| Formula | Symmetry | Case | experiment | Theory | Remark | Result |
|---|---|---|---|---|---|---|
| chalcopyrite In0.5Ga0.5P | - | substitutional C on the P site (C_P), in the growth regime where the defect forms most readily | - | r²SCAN with HSE06 band edges | - | E_f(q = 0, E_F = E_VBM) 2.88 eV; E_f(q = -1, E_F = E_VBM) 2.92 eV |
| rhombohedral perovskite KNbO3 | - | - | highest zone-centre phonon 600 cm⁻¹ (A1(TO) frequency) | DFT (PBEsol) | without LO-TO splitting | top zone-centre optical mode 567 cm^-1 |
| cubic LiRu2Si | Fm-3m, cubic | spin-orbit: if heavy | - | r²SCAN with the coupling to phonons | - | Sommerfeld coefficient γ (r2SCAN, SOC-corrected where applicable) 14.73 mJ/(mol K²) |
| monoclinic YAl7N8 | Cm, monoclinic | substitutional C on the N site (C_N), Wyckoff site 2a, x = 0.7, y = 0, z = 0.01 | - | r²SCAN with HSE06 band edges | further charges may be stable | number of unpaired electrons (q = +3) 0.00; number of unpaired electrons (q = +1) 0.00; number of unpaired electrons (q = 0) 1; number of unpaired electrons (q = -1) 0.00 |
| hexagonal Cr2AlC(10-10)/tetragonal RuO2(100) | - | - | - | r²SCAN+rVV10 | - | work per unit area to separate the interface into two free surfaces 2.60 J m-2; shortest interatomic distance across the interface 1.74 Å; contact potential -1.37 eV |
| hexagonal CsAgTe | P-6m2, hexagonal | - | - | DFT (PBEsol) | - | average volume per atom 36.1 Å^3/atom |
| orthorhombic ordered NaSi0.75Ge0.25 | Pmm2, orthorhombic | in the unit cell of Na4Ga3Ge | - | DFT (r2SCAN) | doubtful: it relaxed to a cell whose proportions differ from the given one's by over 8% | theoretical band-gap energy 0.00 eV |
| orthorhombic Ag4Zn8In | Pmm2, orthorhombic | - | - | DFT (r2SCAN) | - | average atomic basin volume of silver from Bader analysis 18.1 Å^3; average atomic basin volume of zinc from Bader analysis 14.5 Å^3; average atomic basin volume of indium from Bader analysis 23.9 Å^3 |
| orthorhombic PbNb6S16 | Amm2, orthorhombic | external pressure of 2 GPa | - | GFN1-xTB (tight binding) | doubtful: it relaxed to a cell whose proportions differ from the given one's by over 8% | theoretical band-gap energy 0.00 eV |
| orthorhombic Sr3SiO | Imma, orthorhombic | - | Sr3SiO (Pnma): volume 25.54 Å³/atom (diffraction) | r²SCAN+rVV10 | - | average volume per atom 25.3 Å^3/atom |
| monoclinic LiPb2Br4Cl | C2/m, monoclinic | - | - | r²SCAN shifted to the HSE06 gap+SOC | - | lowest photon energy with direct absorption coefficient α_dir ≥ 1 μm⁻¹ 3.31 eV; theoretical absorption onset energy minus bandgap 0.22 eV; lowest photon energy with direct absorption coefficient α_dir ≥ 10 μm⁻¹ 3.69 eV; linear absorption coefficient (direct transitions, 589 nm) 0.00 per μm; ideal solar cell efficiency for a 0.5 μm thick absorber with direct absorption only 2.0 % |
| SiC(110) [F-43m]/tetragonal HfO2(100) interface | - | - | the interface of HfO2 with SiC (4H): conduction band offset 1.1 eV (HfO2's edge is the higher); the interface of SiC with HfO2 (amorphous): valence band offset 1.74 eV (in size, film, approximate) | r²SCAN+rVV10 with HSE06 band edges | - | valence-band edge of the film above that of the substrate 3.00 eV; conduction-band edge of the film above that of the substrate -1.08 eV |